We ran DFT-r2SCAN on Y6BSe3S2 in No. 12 and found that its centre of gravity of the occupied S 3p states with respect to the Fermi energy is -5.36 eV.

We ran DFT-r2SCAN on Mg4Pt2AgAu in No. 166 and found that its optical reflectivity R at 450 nm is 72 %, its optical reflectivity R at 550 nm is 75 %, its optical reflectivity R at 633 nm is 72 % and its optical reflectivity R at 650 nm is 74 %.

We ran DFT-r2SCAN on 4H-zinc selenide in No. 186 and found that its frequency of the most intense IR-active phonon is 205 cm^-1, its integrated IR intensity (strongest peak) is 176 km/mol, its infrared intensity sum is 340 km/mol and its frequency of the highest polar LO mode is 249 cm^-1. Experimentally, ZnSe (zincblende, F-43m) has a zone-centre LO phonon of 250 cm⁻¹.

We ran DFT-r2SCAN on Ca3Zn2Ge2 in No. 12 and found that its mean imaginary part of the interband dielectric function from 800 to 2500 nm is 12.

We ran DFT-r2SCAN on Li2NiSn in F-43m and found that its bulk elastic modulus is 70 GPa.

We ran DFT-HSE06 on Ga on In's site next to Mo on In's site in bixbyite In2O3 in Ia-3 and found that its complex binding energy for Fermi level at the host's own trapped hole's level (positive if bound) is 0.08 eV, its complex binding energy for Fermi level in the middle of the gap (positive if bound) is 0.21 eV, its complex binding energy for Fermi level at the conduction band minimum (positive if bound) is 0.01 eV and its complex binding energy for neutral defects (positive if bound) is 0.01 eV.

We ran r²SCAN+U+rVV10 on RbCoCl3 in P63/mmc and found that its formation enthalpy is -1.57 eV/atom.

We ran DFT-r2SCAN on Y2Ir3CuP4 in No. 115 and found that its optical reflectivity R at 450 nm is 38 %, its optical reflectivity R at 550 nm is 35 %, its optical reflectivity R at 633 nm is 41 % and its optical reflectivity R at 650 nm is 43 %.

We ran DFT-r2SCAN on Co4AlS8 in No. 216 and found that its 3d orbital population per Co atom (occupied states) is 7.6, its centre of gravity of the occupied Co 3d states with respect to the Fermi energy is -1.62 eV, its 3p orbital population per Al atom (occupied states) is 1.6, its 3p orbital population per S atom (occupied states) is 4.5 and its centre of gravity of the occupied S 3p states with respect to the Fermi energy is -3.47 eV.

We ran r²SCAN+rVV10 on CaYCuTeSe2 in No. 63 (remark: elastically unstable) and found that its elastic modulus c44 is -1.5 GPa, its elastic modulus c55 is 27.7 GPa and its elastic modulus c66 is 28.0 GPa.

We ran DFT-PBEsol on HfO2 (hafnium oxide) in No. 12 (remark: without LO-TO splitting) and found that its ω_max(Γ) is 779 cm^-1. Experimentally, HfO2 (P21/c) has a highest zone-centre phonon of 773 cm⁻¹ (Raman scattering).

When amorphous 61Bi2O3-39Nb2O5 (mol%) is calculated with r²SCAN+rVV10 (remark: a learned potential made the glass), the gravimetric density is 6.740 g/cm³, the Young modulus is 50.502 GPa, the average coordination number of the cations is 5.485, the average distance between bonded atoms is 2.171 Å and the per-atom formation energy is -2.061 eV/atom.

We ran DFT-r2SCAN on BaY3Ru in No. 51 and found that its magnetization is 0.040 T and its spin polarization of the density of states at the Fermi level is 30 %.

When (SeBr3)(IBr2) in No. 2 is calculated with r²SCAN+rVV10, the convex hull distance ΔE_hull is 29 meV/atom, the energy of cohesion is 1.75 eV/atom, the volumetric mass density is 4.11 g/cm³ and the formation energy with SOC is -0.102 eV/atom.

We ran DFT-r2SCAN on Mo2Ru3Ga in P4/mmm and found that its elastic modulus c11 is 423 GPa, its elastic modulus c12 is 154 GPa, its elastic modulus c13 is 241 GPa, its elastic modulus c33 is 332 GPa, its elastic modulus c44 is 146 GPa and its elastic modulus c66 is 113 GPa.

When Fe3Rh in No. 225 is calculated with r²SCAN+SOC, the m_orb(Rh) for M ∥ a is 0.052 Bohr magnetons.

We ran DFT-r2SCAN on Ag2Au2In in No. 15 and found that its resistivity–mean free path product along the worst axis is 12.9 ×10⁻¹⁶ Ω m².

We ran r²SCAN with HSE06 band edges on the Li_Zn defect in AgZn2AlS4 in No. 121 (in the growth that favours it most) and found that its energy of formation for net charge +1 with the electron chemical potential at the VBM is 1.53 eV, its energy of formation for net charge 0 with the electron chemical potential at the VBM is 0.74 eV and its energy of formation for net charge -1 with the electron chemical potential at the VBM is 1.45 eV.

When Ca3LaNi8 in No. 160 is calculated with DFT-r2SCAN, the formation enthalpy is -0.16 eV/atom.

When Ba6CmO8 in No. 225 is calculated with DFT-r2SCAN, the barium electric field gradient (Vzz) is 15.1 ×10²¹ V/m², the (Vxx − Vyy)/Vzz at the Ba site is 0.83, the Ba NQCC (absolute value) is 86.3 MHz and the highest Ba NQR frequency is 47.9 MHz.

When TaCoNiB2 in No. 119 is calculated with DFT-r2SCAN, the energy relative to competing phases is 12 meV/atom and the density of states at the Fermi level is 0.38 per eV per atom.

When CaGaTaO5 in No. 15 is calculated with DFT-r2SCAN, the 2p orbital population per O atom (occupied states) is 5.0 and the centre of gravity of the occupied O 2p states with respect to the top of the valence band is -2.01 eV.

We ran DFT-HSE06 on MgGa2O4 in P4122 and found that its calculated electronic band gap is 4.76 eV.

When Sc2ZnSb in No. 38 is calculated with DFT-r2SCAN, the formation enthalpy is -0.71 eV/atom.

We ran r²SCAN shifted to the HSE06 gap on K4Rh3IrS8 in No. 166 and found that its calculated energy difference ΔE (absorption onset minus band gap) is 0.13 eV, its threshold energy for direct absorption of 10 per micrometer is 2.56 eV, its α_direct at λ = 589 nm is 0.00 per μm and its photovoltaic efficiency limit of a 0.5 μm film from direct optical transitions is 17.1 %.

We ran r²SCAN+rVV10 on Rb2ZrAs2 in No. 72 and found that its convex hull distance ΔE_hull is 8 meV/atom, its energy of cohesion is 3.60 eV/atom and its volumetric mass density is 3.77 g/cm³.

We ran r²SCAN+rVV10 on a (1 0 1) slab of CdZnSn2As4 in No. 82 (terminated by half a plane of As over Cd, from the bulk band edges) and found that its surface ionization potential is 4.67 eV.

When FrYTe2 in P63/mmc is calculated with DFT (LDA), the formation enthalpy is -1.39 eV/atom.

We ran DFT-r2SCAN on Cr2GaC (chromium gallium carbide) in No. 194 and found that its modulus of elasticity in shear is 89 GPa and its Young modulus is 222 GPa.

We ran r²SCAN+rVV10 on kagome metal CsTi3Bi5 and found that its 6p orbital population per Bi atom (occupied states) is 3.5 and its centre of gravity of the occupied Bi 6p states with respect to the Fermi energy is -2.54 eV.

When LiSr2Fe2N3 in No. 15 is calculated with DFT-r2SCAN, the pressure coefficient of the band gap dE_g/dP is -11.2 meV/GPa, the calculated volumetric deformation potential of the energy gap is 0.87 eV, the calculated derivative of the smallest direct gap with respect to ln V is 0.69 eV, the logarithmic volume derivative of the magnetic moment is 0.69 and the bulk modulus under hydrostatic loading is 77.6 GPa.

We ran DFT-r2SCAN on Zr6Zn23 in Fm-3m and found that its Zr 4d PDOS at EF (states/eV/Zr atom) is 1.41 and its Zn 3d PDOS at EF (states/eV/Zn atom) is 0.011.